Computed values

[DFT-PBEsol] D022 tantalum trialuminide: second-order elastic constant C33 = 290.6 GPa, second-order elastic constant C44 = 109.8 GPa, Poisson's ratio (Voigt–Reuss–Hill average) = 0.189, polycrystalline P-wave velocity = 6.397 km/s, isotropic aggregate VS = 3.962 km/s, θD^el = 520.6 K
[DFT-HSE06] tetragonal AlReGe in I4mm: calculated energy band gap = 0.59 eV
[DFT-HSE06] tetragonal SnCs in P42/nmc: calculated minimum direct energy gap = 1.40 eV
[PBE+D3(BJ)] orthorhombic Ca3SrSi8 in C222 (remark: doubtful: it includes the strain energy of another functional's geometry): formation energy referenced to the I41/amd phases of SrSi2 and CaSi2 = 5.027 meV/atom
[DFT-r2SCAN] cubic Cd2Au in Fm-3m: net spin moment = 0.00 μ_B/atom
[DFT-PBEsol] IrRhCu6 in P-6m2: lowest optical phonon frequency at Γ (imaginary shown as negative) = 67.45 1/cm, ρph(300 K) in the ab plane = 18.08 uOhm cm, phonon resistivity ρph parallel to c at T = 300 K = 26.30 uOhm cm, EPC constant λ = 0.258, electronic mean free path at T = 300 K = 6.133 nm
[DFT-PBE] cubic GeIn in Pm-3m: average DOS within approximately ±0.2 eV of the Fermi level = 0.507 states/eV per atom, ⟨vF⟩ = 11.97 10⁵ m/s
[DFT-PBEsol] monoclinic ScB2N3 in C2/m: calculated energy band gap = 0.00 eV
[DFT-r2SCAN] Na3ScV2O8 in P-3m1: density = 3.06 g/cm³, crystal binding energy relative to isolated atoms = 5.50 eV atom⁻¹
[PBE+D4] monoclinic Al2PAs in Cm: calculated direct band gap = 1.804 eV
[r²SCAN+U] Mn2WF7 in C2/m: density = 4.53 g/cm³, signed distance to the hull of all other phases (positive above) = 63 meV/atom
[revPBE+D3(BJ)] rhombohedral AlGaN2 in R3m: CBM effective mass = 0.24 m₀
[PET-OMat-S (machine-learned potential)] halite (common salt), +1.6% uniaxial strain along [110]: volume = 23.3 Å³ per atom; vs experiment: unstrained NaCl (Fm-3m): volume 21.99 Å³/atom (293 K, diffraction)
[DFT-r2SCAN] hexagonal CuZr2 in P6222 (remark: the magnetic order is undecided): max. atomic moment = 0.08 Bohr magnetons, saturation magnetisation μ_0M_s = 0.03 T, magnitude of the spin polarisation of the Fermi-level density of states = 6 %, energy advantage of parallel spin alignment over the best alternative arrangement = 1 meV per magnetic atom
[DFT-HSE06] rhombohedral Fe3CoO6 in R3: calculated energy band gap = 2.87 eV
[DFT (LDA)] cubic PbBa3Se4 in Pm-3m (remark: doubtful): hole effective mass (harmonic mean over directions) = 0.201 m₀